DFT results

r2SCAN run on TiTa3Fe8 in #160 finished: volume = 13.3 Å³/atom
r2SCAN run on cadmium aluminum oxide (CdAl2O4) in #62 finished: volume = 9.4 Å³/atom
r2SCAN run on ScCuAlSn in #47 finished: volume = 17.8 Å³/atom
r2SCAN run on LiMnGa2O4(OH)6 in #157 finished: volume = 10.8 Å³/atom
HSE06 run on Ga2AsSb in Cm finished: volume = 25.8 Å³/atom
r2SCAN run on La6Rh3Au in P21/m finished: volume = 29.7 Å³/atom
EAM (force field) run on W4Pt4Ag3Au in #107 finished: volume = 16.3 Å³/atom
r2SCANh run on Th3P4-type Th3Sb4 finished: volume = 30.1 Å³/atom; vs observed: volume = 29.51 Å³/atom (diffraction)
r2SCAN+rVV10 run on Ca3Ag6Sn5 in Immm finished: volume = 22.8 Å³/atom
PBEsol run on SnSi4CGe4 in #119 finished: volume = 19.8 Å³/atom
r2SCAN run on Al3B2As5 in #160 finished: volume = 19.2 Å³/atom
OFR2 run on Sc2PAs in #166 finished: volume = 19.3 Å³/atom
r2SCAN run on Co3LiGa2 in #123 (remark: doubtful) finished: volume = 11.5 Å³/atom
HSE06 run on VRhSn in #216 finished: volume = 17.9 Å³/atom
PBEsol run on CsLi2Bi in #59 finished: volume = 32.5 Å³/atom
SevenNet-l3i5 (machine-learned potential) run on FeCu3 in #139 finished: volume = 12.1 Å³/atom
r2SCAN run on HfTa2Al2 in #127 finished: volume = 17.6 Å³/atom
mBEEF run on Ag8BC3 in #221 finished: volume = 14.6 Å³/atom
r2SCAN run on BaNi5InP2 in P4/mmm finished: volume = 15.8 Å³/atom
r2SCAN+rVV10 run on KGaHfCl6 in #163 finished: volume = 29.2 Å³/atom
r2SCAN run on GeTeO5 in #4 finished: volume = 13.8 Å³/atom
PBEsol run on ZrNb2N3 in #187 finished: volume = 10.8 Å³/atom
r2SCAN+rVV10 run on Cr2SnBi4 in #11 finished: volume = 27.4 Å³/atom
HSE06 run on Si3Ge2C in #44 finished: volume = 16.9 Å³/atom